Calculated properties

| formula | symmetry | case | experiment | method | remark | result |
|---|---|---|---|---|---|---|
| Bi₂O₂Te (bismuth oxytelluride) | I4/mmm | neutral O vacancy, in the oxygen-rich limit | - | r2SCAN | - | change in total magnetic moment 0.0 Bohr magnetons |
| zincblende cadmium selenide | - | temperature: 300 | CdSe (hexagonal, P63mc): thermal conductivity = 6.9 W/(m K) (single crystal, along c) | r2SCAN+rVV10 | - | phonon thermal conductivity along the c axis at 300 K from r2SCAN Boltzmann transport calculations 7.07 W/m-K |
| hafnium zirconium nitride Hf₂ZrN₄ | Pnma | - | - | HSE06 | - | frequency ω of the mode with the highest IR intensity at the HSE06 level 291 cm⁻¹; maximum IR mode intensity calculated with HSE06 5703 km/mol per formula unit; volume-normalised total infrared band strength at the HSE06 level 188.83 km/mol per Å³; HSE06 IR intensity ratio I_max/ΣI 36 %; maximum phonon frequency ω_max at Γ (HSE06, no NAC) 754 cm⁻¹ |
| Sr2CuPdO4 | P4/mmm | - | - | r2SCAN | - | cell volume per atom 13.6 A^3/atom |
| thallium uranium neptunium sulfide Tl₃UNp₂S₆ | C2/m | - | - | r2SCAN+rVV10 | - | electron effective mass along [100] 1.0 m₀; effective electron mass in the b direction 1.4 m₀; me* (⊥ ab) 6.8 m₀ |
| α-hafnium | - | - | - | a learned potential, on slabs that it relaxed and DFT didn't | - | weighted surface energy ⟨γ⟩ from the Wulff construction (slabs optimised with an ML potential, not with DFT) 2.09 J/m2; area fraction of the dominant facet family in the Wulff shape (MLIP-relaxed slabs, no DFT relaxation) 45 %; flatness of the Wulff construction from slabs optimized with a machine-learned interatomic potential and not with DFT 1; Wulff shape elongation (MLIP-relaxed slabs, no DFT relaxation) 1.01; sphericity Ψ of the Wulff construction from slabs optimized with a machine-learned interatomic potential and not with DFT 0.97 |
| CsB₅O₈ (cesium pentaborate) | P2₁/c | - | - | r2SCAN | - | Cs 5p orbital occupancy per atom 6.0; DOS-weighted average of E − E_VBM over occupied Cs 5p states -5.03 eV; B 2p orbital occupancy per atom 1.1; DOS-weighted average of E − E_VBM over occupied B 2p states -4.73 eV; O 2p orbital occupancy per atom 4.9; DOS-weighted average of E − E_VBM over occupied O 2p states -2.81 eV |
| strontium titanium niobium oxide Sr₄Ti₃Nb₂O₁₅ | R3̄m | - | - | r2SCAN with the gap of HSE06, with independent particles | - | k (film, λ = 633 nm) 0.00; real part of the film's complex refractive index at 633 nm 2.31 |
| PaHBr₂ | R3m | - | - | HSE06 | - | computed band-gap energy 0.20 eV |
| tetragonal SrSnO3 | I4/mcm | Sb on Sn's site, in the growth that favours it most | - | r2SCAN with HSE06 band edges | - | energy of formation for net charge +1 with the electron chemical potential at the VBM -2.98 eV; energy of formation for net charge 0 with the electron chemical potential at the VBM 0.48 eV |
| CaGeSiO₅ | C2/c | P substitutional on Si, at the allowed chemical potentials that minimize its formation energy | - | r2SCAN with HSE06 band edges | further charges may be stable | energy of formation for net charge +1 with the electron chemical potential at the VBM -2.72 eV; energy of formation for net charge -1 with the electron chemical potential at the VBM 8.68 eV |
| intermetallic CaLa₂YRu | P4/mmm | - | - | r2SCAN | - | interband contribution to ε2 at 3 eV 12; interband contribution to ε2 at 5 eV 3.5 |
| La2ReOs2B5 | C2 | - | - | r2SCAN | - | D(EF) 0.19 per eV per atom |
| rubidium potassium tantalum oxide Rb₂KTa₃O₉ | P3m1 | - | - | AM05 | - | formation energy from the elements -2.71 eV/atom |
| orthorhombic perovskite strontium hafnate | Pnma | - | formation enthalpy = -1784 kJ/mol (298 K, Kubaschewski's thermochemical tables) | r2SCAN | - | formation energy from the elements -3.65 eV/atom |
| intermetallic TaW₅Mo₄ | P4/mmm | - | - | r2SCAN | - | bulk modulus K 290 GPa |
| nickel tantalum fluoride NiTaF₆ | Fm3̄m | - | - | r2SCAN | - | formation energy from the elements -2.83 eV/atom |
| Zn₂OS | I4̄2d | conduction electrons | - | HSE06 + SOC | - | Seebeck coefficient at 600 K and a carrier concentration of 1e+18 cm⁻³ -383 μV K⁻¹; Seebeck coefficient at 600 K and a carrier concentration of 1e+19 cm⁻³ -195 μV K⁻¹; Seebeck coefficient at 600 K and a carrier concentration of 1e+20 cm⁻³ -62 μV K⁻¹ |
| intermetallic FePdPt | C2/c | - | - | r2SCAN | - | ρ × λ (worst axis) 13.9 ×10⁻¹⁶ Ω m²; spin polarization P of the electric current 50 % |
| copper gallium aluminum telluride Cu₂GaAlTe₄ | I4̄2m | - | - | r2SCAN+rVV10 | - | Te 5s orbital occupancy per atom 1.7; DOS-weighted average of E − E_VBM over occupied Te 5s states -11.96 eV; Te 5p orbital occupancy per atom 4.5; DOS-weighted average of E − E_VBM over occupied Te 5p states -3.47 eV |
| La5InSn3 | P63/mcm | - | - | r2SCAN | - | In 5p orbital occupancy per atom 1.7; normalized first moment of the occupied In 5p projected density of states about EF -1.65 eV; Sn 5s orbital occupancy per atom 1.4; normalized first moment of the occupied Sn 5s projected density of states about EF -6.84 eV; Sn 5p orbital occupancy per atom 2.9; normalized first moment of the occupied Sn 5p projected density of states about EF -1.50 eV |
| K2Tb2ZrS6 | C2/m | - | - | r2SCAN+rVV10 | - | dNN(Zr–S) 2.59 Å; dNN(Tb–S) 2.74 Å; dNN(K–S) 3.15 Å |
| hafnium cobalt germanide HfCo₄Ge₆ | I4̄2m | (001) surface, slab thickness = 4.3 Å | - | HSE06 | - | computed band-gap energy 0.00 eV |
| Mo₂C/CdS (0001̄) Schottky contact | - | - | - | r2SCAN | - | γ_int 1.31 J/m2 |
| intermetallic Sr₂Ni₂In | Cmmm | - | - | r2SCAN | - | formation energy from the elements -0.14 eV/atom |
| gadolinium bismuth oxide GdBiO₃ | Pnma | - | - | r2SCAN | - | formation energy from the elements -2.47 eV/atom |
| Rb₂AgCl₂F₂ | I4/mmm | - | - | r2SCAN | - | mean atoms-in-molecules (AIM) charge on Rb 0.88 e; mean atoms-in-molecules (AIM) charge on Ag 1.04 e; mean atoms-in-molecules (AIM) charge on Cl -0.65 e; mean atoms-in-molecules (AIM) charge on F -0.74 e |
| MgSeO3 | Pnma | Cl on O's site, site 8d at 0.18 0.08 0.36, in the growth that favours it most | - | r2SCAN with HSE06 band edges | - | energy of formation for net charge +1 with the electron chemical potential at the VBM 0.31 eV; energy of formation for net charge 0 with the electron chemical potential at the VBM 3.23 eV; energy of formation for net charge -1 with the electron chemical potential at the VBM 7.32 eV |
| magnesium zirconium titanium sulfide MgZrTi₃S₈ | R3̄m | - | - | HSE06 | - | computed band-gap energy 0.20 eV |
| AgBiCl4 | C2/c | - | - | r2SCAN | - | bulk modulus K 8 GPa |
| ZnGeAsP | I2₁2₁2₁ | free holes | - | HSE06 + SOC | - | highest power factor normalised by the relaxation time at 300 K with a Seebeck coefficient of magnitude no less than 100 microvolts per K 8.3 ×10¹⁰ W/(m K² s); highest power factor normalised by the relaxation time at 600 K with a Seebeck coefficient of magnitude no less than 100 microvolts per K 34 ×10¹⁰ W/(m K² s) |
| magnesium aluminum selenide Mg₃Al₂Se₆ | R3̄m | - | - | r2SCAN+rVV10 | - | crystal density 4.01 g/cm3; ΔE vs. competing phases 13 meV/atom; E_coh 3.91 eV/atom |